First-principles data

Task: estimate the r2SCAN result for CaBe$_{2}$P$_{2}$ (P$\bar{3}$m1, trigonal).
Answer: volume per atom 16 A^3/atom

Q: What does r2SCAN+rVV10 give for vacancy-ordered double perovskite Rb2PdCl6 (Fm-3m)?
A: The volume per atom is 26 A^3/atom.
In experiments on Rb2PdCl6 (Fm-3m), the volume is 27.69 Å³/atom (diffraction).

Q: What does PET-OMAD-S (machine-learned potential) give for sodium yttrium sulfide (R$\bar{3}$m, rhombohedral) (P = 0.5 GPa)?
A: The volume per atom is 22 A^3/atom.
In experiments on NaYS2 (R-3m) at ambient pressure, the volume is 22.49 Å³/atom (302 K, diffraction).

Q: What does SCAN give for InBN$_{2}$ (P$\bar{4}$m2, tetragonal)?
A: The volume per atom is 10 A^3/atom.

Q: What does PBE give for LuPtSi (P$\bar{6}$2m, hexagonal)?
A: The volume per atom is 18 A^3/atom.

Task: estimate the r2SCAN result for ZrRu$_{3}$ (Pm$\bar{3}$m, cubic).
Answer: volume per atom 15 A^3/atom

Q: What does PBE give for CsPdF$_{3}$ (Pm$\bar{3}$m, cubic)?
A: The volume per atom is 17 A^3/atom.

Task: estimate the rSCAN result for GaBPSb (P3m1).
Answer: volume per atom 19 A^3/atom